Calculated properties

formula  symmetry  method  remark  formation energy per atom [eV/atom]  experiment
Nb3Fe8Zn  R3m  DFT (r2SCAN)  -  -0.01  -
KAlS2  P-4m2, tetragonal  DFT (PBEsol)  -  -1.14  -
BiInO4  P2/c, monoclinic  DFT (r2SCAN)  -  -1.30  -
C9H8Cl3NO2  P-1  r²SCAN+rVV10  -  -0.30  -
Mn2CoPo3  I-4m2  DFT (r2SCAN)  -  -0.08  -
NbIrSe4  Pmn2_1, orthorhombic  r²SCAN+rVV10  -  -0.76  -
TiNi3Au2  Cmmm, orthorhombic  BEEF-vdW  -  -0.22  -
ordered Hf0.5Zr0.5TiAs  Cmcm, orthorhombic  DFT (PBEsol)  -  -1.02  -
RhNbO4  P2_12_12, orthorhombic  DFT (r2SCAN)  -  -2.05  -
Ca3AsN  Pnma, orthorhombic  DFT (r2SCAN)  -  -1.30  -
Ba4TeSeH4  Cmmm  DFT (PBEsol)  -  -1.08  -
Zn2Cd4Te5Se  Cm, monoclinic  DFT (PBEsol)  -  -0.40  -
SnSe  I4/mmm, tetragonal  MACE-MPA-0 (machine-learned potential)  -  -0.43  SnSe (Pnma): formation enthalpy -91 kJ/mol (298 K, thermochemical tables)
SrBe2N2  I4/mcm, tetragonal  PET-OMat-S (machine-learned potential)  -  -1.10  -
Mn9Co4Po3  Cmmm  DFT (r2SCAN)  -  -0.15  -
Nb2WSe6  C2/m  OFR2  doubtful: it includes the strain energy of another functional's geometry  -0.76  -